Simulation summary

Task: estimate the r²SCAN result for La$_2$NiRh$_4$Ge$_3$ [P$\bar{4}$m2, No. 115].
Answer: magnitude of e²qQ/h at the Ni site 1.02 MHz and max. NQR freq. (Ni) 0.509 MHz

Task: estimate the r²SCAN result for VMoFe$_2$ [P4/mmm, No. 123].
Answer: magnitude of e²qQ/h at the Mo site 0.555 MHz, max. NQR freq. (Mo) 0.167 MHz, V$_{zz}$(Fe) -0.93 ×10²¹ V/m² and iron electric field gradient (EFG) asymmetry parameter 0.00

Task: estimate the r2SCAN+rVV10 shifted to the HSE06 gap result for C12H16N4NiO4S [C2/c].
Answer: n(589 nm) nearly ⊥ ab 1.62, n (E ∥ b, λ = 589 nm) 1.71 and refractive index at 589 nm in a direction 9° from the a axis 1.84

Task: estimate the r²SCAN result for LaNi$_4$Sn$_2$ [I4/mcm, No. 140].
Answer: incompressibility 127 GPa

Task: estimate the r2SCAN+rVV10 result for FrPaZrTe$_5$ [Pmma, No. 51].
Answer: nearest-neighbour bond length d(Zr–Te) 2.90 angstrom, nearest-neighbour bond length d(Pa–Te) 3.10 angstrom and nearest-neighbour bond length d(Fr–Te) 3.93 angstrom

Q: What does r2SCAN + spin-orbit coupling give for electrons in BaBiO2Cl [Cmcm]?
A: The absolute Seebeck coefficient S(T = 900 K) at doping level N = 1e+18 cm⁻³ is -720 uV/K, the absolute Seebeck coefficient S(T = 900 K) at doping level N = 1e+19 cm⁻³ is -522 uV/K, the absolute Seebeck coefficient S(T = 900 K) at doping level N = 1e+20 cm⁻³ is -324 uV/K and the absolute Seebeck coefficient S(T = 900 K) at doping level N = 1e+21 cm⁻³ is -130 uV/K.

Task: estimate the HSE06 result for La2EuH8 [Immm].
Answer: calculated electronic band gap 0.8 eV

Q: What does r²SCAN give for Y$_3$S$_4$ [Cmmm, No. 65]?
A: The formation energy per atom is -2.4 eV atom⁻¹.

Task: estimate the MACE-MPA-0 (machine-learned potential) result for MgZnPt$_2$O$_6$ [R3, No. 146].
Answer: formation energy per atom -1.2 eV atom⁻¹

Q: What does r²SCAN give for Ta3W2Ir [P4/mmm]?
A: The Re(ε) at 633 nm is -3.0 and the imaginary part of the dielectric constant at a wavelength of 633 nm is 30.

Task: estimate the r²SCAN result for YHfGa$_3$ [Cmcm, No. 63].
Answer: bare intraband plasma frequency ħω_p 3.50 eV, minimum unscreened plasma energy over polarizations 2.15 eV, energy of the lowest plasmon mode 14.43 eV, fraction of incident sunlight absorbed by an opaque specimen 49 %, visible light transmittance of a 10 nm film 30 % and width of the photon-energy range with hyperbolic dispersion 0.00 eV

Q: What does r2SCAN+U give for BaCo$_4$Sb$_2$O$_{12}$ [I4/m, No. 87]?
A: The electron effective mass is 2.60 mₑ.

Task: estimate the r²SCAN result for C49-TiSi$_2$(010)//Si$_{0.5}$Ge$_{0.5}$(001) interface, As on Ge/Si site (areal density 1.62 × 10¹⁴ cm⁻²) (remark: an idealized interface; this method failed its lab check).
Answer: n-SBH shift relative to the undoped interface 0.09 eV

Q: What does r2SCAN+rVV10 give for C$_{10}$H$_{12}$N$_2$O$_4$Zn [P2/c, No. 13]?
A: The mean Bader atomic volume of nitrogen is 12.3 Å^3, the mean Bader atomic volume of hydrogen is 5.0 Å^3, the mean Bader atomic volume of zinc is 11.4 Å^3, the mean Bader atomic volume of carbon is 8.8 Å^3 and the mean Bader atomic volume of oxygen is 16.9 Å^3.

Task: estimate the r2SCAN+rVV10 result for a neutral Cu vacancy in Sc5Cu4Ag [P4/mmm].
Answer: change in total supercell magnetisation on introducing a vacancy 0.00 Bohr magnetons

Q: What does r2SCAN+rVV10 give for a SrTiO$_3$(110)/CsS(011) junction?
A: The work of separation (WoS) is 0.47 J m⁻², the minimum distance across the interface d$_{min}$ is 2.80 angstrom and the interfacial dipole energy is 1.62 eV.

Task: estimate the DD-RSH-CAM result for Li on Sr's site in Sr2CaMoO6 [P21/c].
Answer: (+/0) donor level above the valence band 2.13 eV, donor ionization energy (+/0) 2.84 eV, acceptor ionization energy (0/-) 2.18 eV and (0/-) acceptor level below the conduction band 2.79 eV

Task: estimate the HSE06 + spin-orbit coupling result for electrons in CaGeSe2 [Pm].
Answer: absolute Seebeck coefficient S(T = 300 K) at doping level N = 1e+18 cm⁻³ -366 uV/K, absolute Seebeck coefficient S(T = 300 K) at doping level N = 1e+19 cm⁻³ -183 uV/K and absolute Seebeck coefficient S(T = 300 K) at doping level N = 1e+20 cm⁻³ -61 uV/K

Q: What does r²SCAN give for N substituting for O (next to 2 Al, 1 Fe and 1 Mg) in MgFeAlO4 [Imma] (1 in 16)?
A: The substitution energy E$_{sub}$ is 5.0 eV.

Task: estimate the HSE06 + spin-orbit coupling result for As$_2$Te$_2$S [R$\bar{3}$m, No. 166].
Answer: intrinsic thermopower at 600 K with a scattering rate proportional to the density of states -634 uV/K and intrinsic thermopower at 900 K with a scattering rate proportional to the density of states -412 uV/K

Q: What does r2SCAN shifted to the HSE06 gap give for K$_2$Pt(CN)$_4$I$_2$ [P2$_1$/c, No. 14]?
A: The refractive index n (λ → ∞) is 1.94, the electronic contribution to the dielectric constant is 3.77, the real refractive index (589 nm) is 2.06, the Δn (long-wavelength limit) is 0.401, the Δn(589 nm) is 0.612 and the lowest photon energy with direct absorption coefficient α$_{dir}$ ≥ 1 μm⁻¹ is 2.92 eV.

Task: estimate the HSE06 result for magnesium indium telluride (MgIn$_2$Te$_4$) [P$\bar{4}$2m, No. 111].
Answer: calculated minimum direct band gap 1.62 eV, calculated band gap in the presence of spin-orbit coupling 1.34 eV and calculated lowest direct bandgap including spin-orbit interaction 1.34 eV

Measurements on Ni3TeO6 (R3) find an ordered moment of 2.03 μB (for Ni, neutron powder diffraction).
Task: estimate the r2SCAN+D3 result for Ni3TeO6 [R3].
Answer: spin moment of nickel 1.63 Bohr magnetons

Q: What does r2SCAN with HSE06 band edges give for the O$_{\mathrm{i}}$ defect in ordered Mg$_{0.75}$Hg$_{0.25}$O [Cmmm, No. 65] (remark: further charges may be stable)?
A: The acceptor ionization energy (0/-) is 2.00 eV, the (0/-) acceptor level below the conduction band is 0.15 eV, the (-/2-) double acceptor level above the valence band is 2.09 eV and the (-/2-) double acceptor level below the conduction band is 0.06 eV.